First-principles data

formula  space group  case  theory  remark  volume [Å³ per atom]  measured
cubic Au2Nb  #227  -  PET-OMat-S (machine-learned potential)  -  18.5  Au2Nb (P6/mmm): volume 16.69 Å³/atom (diffraction)
hexagonal AlRbPH  #186  biaxially strained by +1.5% in the (0001) plane  DFT-r2SCAN  -  22.2  -
tetragonal AlCu8  #139  -  r2SCAN+SOC  -  11.7  -
Sc2ZrN2  Immm  -  DFT-r2SCAN  -  14.2  -
Zr0.1Hf0.9O2  #14  randomly mixed alloy  DFT-r2SCAN  -  11.6  -
trigonal Sc3SrAs3  #156  -  DFT-r2SCAN  -  24.8  -
monoclinic Sr2ZnPBi  #11  -  N12  -  30.2  -
tetragonal Al2Fe5Cr  #139  -1.2% strain applied along the [001] axis  PET-OMat-S (machine-learned potential)  -  11.3  -
LiTlReCl6  P-31c  -  r2SCAN+rVV10  -  26.9  -
hexagonal Cu2Li2SeTe  #187  -  WC  doubtful: it relaxed to a cell whose proportions differ from the given one's by over 8%  17.8  -
BaSr2SnN  P4/mmm  -  r2SCAN-L  -  30.1  -
tetragonal RbCsH2  #123  biaxially strained by -2.4% in the (110) plane  PBEsol+D3(BJ)  -  21.9  -
orthorhombic CdHF  #69  -  r2SCAN+rVV10  -  13.8  -
RuRh2Co2Al5  Cm  -  PET-OMat-S (machine-learned potential)  -  12.8  -
orthorhombic NiLuC2  #38  -  optB88-vdW  -  11.6  -
LaFeRhSi2  F222  -  GAM  -  16.1  -
monoclinic Pd2GeO6  #12  -  r2SCAN+rVV10  -  11.2  -
FePdF6  R-3  -  r2SCAN+U  -  12.6  -
tetragonal AlIn3As4  #121  -  PET-OMat-S (machine-learned potential)  -  27.9  -
orthorhombic V3Mg5O8  #38  -  r2SCAN+U  -  9.6  -
ZnIn2SnN4  I-4  -  MACE-MPA-0 (machine-learned potential)  -  15.0  -
MgCdS2  I-42d  -  DFT-r2SCAN  -  24.0  -
Hf3GeN  Cmcm  -  DFT-r2SCAN  -  16.1  -
tetragonal Rb2GeClBr5  #107  biaxially strained by +2.4% in the (001) plane  DFT-HSE06  -  34.1  -
Lu2O3  Ia-3  -  HSE06+D3  -  13.7  volume 14.04 Å³/atom (diffraction)
orthorhombic ScGe2  #63  -  PET-OMAD-S (machine-learned potential)  -  17.7  -
monoclinic FeP2O7  #4  -  r2SCAN+U  -  13.6  -
orthorhombic Zn3PtPd  #63  -  DFT-r2SCAN  -  14.0  -
monoclinic MoBa3S6  #12  -  DFT-r2SCAN  -  28.3  -
monoclinic CuZnGa2In2O8  #6  -  DFT-r2SCAN  -  11.7  -
RbInO2  Pbca  -  DFT-HSE06  -  19.7  -
cubic NiRhZr6  #200  -  DFT (LDA)  -  18.6  -